Calculated properties

[PET-MAD, harmonic, on a structure that the potential relaxed and DFT didn't] rubidium potassium lanthanum chloride (Rb₂K₃LaCl₈) (R-3m, no. 166): ratio of the lowest phonon gap's upper edge to its lower (1 if there is no gap) by a learned potential = 1, zero-point energy by a learned potential = 21.0 meV per atom, vibrational entropy at 298 K by a learned potential = 626 J/(mol K)
[PBEsol, harmonic, at constant volume] lanthanum platinum silicide (LaPt₂Si₂) (P4/nmm, no. 129): harmonic heat capacity at 298 K by PBEsol = 115.0 J/(mol K)
[r2SCAN+D4, harmonic, at constant volume] VOF₃ (Imm2, no. 44): harmonic heat capacity at 298 K by r2SCAN = 95.5 J/(mol K)
[self-consistent phonons (a learned potential corrected by PBEsol, on DFT's structure as the potential relaxed it when warm)] RbSbTe₂ (R-3m, no. 166), temperature: 300: vibrational free energy at 300 K by SCPH in a potential corrected to PBEsol = -78.1 meV per atom, vibrational entropy at 300 K by SCPH in a potential corrected to PBEsol = 200.8 J/(mol K), temperature from which it is stable by SCPH in a potential corrected to PBEsol = 0.0 K
[GGA-PBEsol] zinc-blende AlSb: mean linear thermal expansion coefficient at 300 K = 3.949 10⁻⁶/K, mean Grüneisen parameter at 300 K = 0.495, heat capacity at constant pressure at 300 K = 45.64 J/(mol K), entropy at 298.15 K = 66.56 J/(mol K) [observed: linear thermal expansion coefficient 4.88 10⁻⁶/K (300 K), Grüneisen parameter 0.6 (high-temperature value, thermal expansion), heat capacity 46.4 J/(mol K) (298 K), standard entropy 63 J/(mol K) (zincblende, 298 K)]
[a learned potential, quasi-harmonic to first order, at constant pressure, on a structure that the potential relaxed and DFT didn't] Yb₂Pb intermetallic (P6₃/mmc, no. 194): heat capacity at constant pressure at 300 K by a learned potential = 76.8 J/(mol K)
[a learned potential, quasi-harmonic to first order, at constant pressure, on a structure that the potential relaxed and DFT didn't] PrMgCu2 (P63/mmc): heat capacity at constant pressure at 300 K by a learned potential = 98.0 J/(mol K)
[PET-OMAD-S (machine-learned potential)] delafossite CuGaO2 (R-3m): mean linear thermal expansion coefficient at 300 K = 7.197 10⁻⁶/K, mean Grüneisen parameter at 300 K = 1.115, heat capacity at constant pressure at 300 K = 78.60 J/(mol K), entropy at 298.15 K = 86.48 J/(mol K) [observed: standard entropy 83.3 J/(mol K) (298 K)]
[a learned potential, quasi-harmonic to first order, at constant pressure, on a structure that the potential relaxed and DFT didn't] cobalt nickel arsenide (CoNiAs₂) (Pnnm, no. 58): heat capacity at constant pressure at 300 K by a learned potential = 94.4 J/(mol K)
[r2SCAN+rVV10, harmonic, at constant volume] Mg₂WTe₂Cl₄ (R3m, no. 160): harmonic heat capacity at 298 K by r2SCAN = 207.9 J/(mol K)
[GGA-PBE] B1 PbSe, 2 GPa: mean linear thermal expansion coefficient at 300 K = 16.99 10⁻⁶/K, mean Grüneisen parameter at 300 K = 2.004, heat capacity at constant pressure at 300 K = 50.62 J/(mol K), entropy at 298.15 K = 100.34 J/(mol K) [observed: PbSe (Fm-3m) at ambient pressure: linear thermal expansion coefficient 19.4 10⁻⁶/K (295 K), Grüneisen parameter 2 (powder, 298 K, thermodynamic), standard entropy 105 J/(mol K) (single crystal, 298.15 K, selected from third-law and electrochemical cell data); PbSe (NaCl type, Fm-3m) at ambient pressure: heat capacity 50.3 J/(mol K) (300 K)]